Compound & Symmetry & System & Method & Remark & Result & lab value \\
\hline
NbMoO5(OH) & Pc & - & r2SCAN, of the electrons alone, at long wavelengths & - & RI 2.216; double refraction 0.163 & - \\
rhombohedral La$_{2}$TeI$_{2}$ & No. 166 & - & isotropic Eliashberg theory in PBEsol & - & T$_{c}$ (isotropic Migdal–Eliashberg) 0.1 K & - \\
orthorhombic ordered In$_{0.4}$Ga$_{0.4}$Al$_{0.2}$N & No. 20 & +1% [010] uniaxial strain & CHGNet 0.3.0+D3(BJ) (machine-learned potential) & - & E$_{strain}$ 0.263 meV per atom; uniaxial stress (+ tensile, − compressive) 0.726 GPa & - \\
tetragonal AcAsO$_{4}$ & No. 88 & - & hybrid DFT (HSE06) & - & theoretical bandgap energy 5.97 eV & - \\
cubic CaNiH$_{3}$ & No. 221 & compare: mixture & PBE against the same mixture & - & ΔE$_{PBE}$ vs. competing-phase mixture -33 meV per atom & - \\
tetragonal silver zinc phosphate & No. 82 & - & DFT (PBEsol) & - & volume 13.5 Å³/atom & AgZnPO4 (P21/c): volume 14.08 Å³/atom (296 K, diffraction) \\
LuCuO2 & R-3m & - & DFT (r2SCAN) & - & high-frequency dielectric constant ε$_{∞}$ 4.79; lowest optical phonon frequency at Γ 113 cm-1; highest zone-centre phonon wavenumber with the longitudinal-optical (LO) correction 722 cm-1 & - \\
cubic K$_{2}$CaBeF$_{6}$ & No. 225 & - & r2SCAN, of the electrons alone, at long wavelengths & - & RI 1.464; double refraction 0.000 & - \\
Sc4AsP3 & Pm-3m & - & DFT (r2SCAN) & doubtful: it includes the strain energy of another functional's geometry & formation energy from the elements -1.66 eV atom⁻¹ & - \\
rhombohedral AgCdTeI & No. 160 & - & r2SCAN+rVV10 & - & effective hole mass m$_{h}$* along the direction of largest mass 1.06 m_e; VB1–VB2 splitting at the VBM 0.00 eV; smallest vertical gap to the next band up among states near the conduction band edge 1.24 eV; minimum energy spacing between the highest and second-highest valence bands near the band edge 0.00 eV; energy separation between the CBM and the opposite-spin conduction band edge 0.00 eV; energy separation between the VBM and the opposite-spin valence band edge 0.00 eV & - \\
rhombohedral ordered InP$_{0.8}$As$_{0.2}$ & No. 160 & - & SevenNet-l3i5+D3(BJ) (machine-learned potential) & - & Hill-averaged shear modulus G$_{H}$ 33.54 GPa; modulus of elasticity (Hill average) 86.01 GPa; C11 115.0 GPa; C12 44.96 GPa; C13 39.51 GPa; C33 114.4 GPa & - \\
rhombohedral Y$_{2}$CSe & No. 166 & - & HSE06, on the structure from r2SCAN, of the electrons alone, at long wavelengths & - & HSE06-calculated refractive-index anisotropy Δn 0.278; refractive index n (HSE06) 3.369 & - \\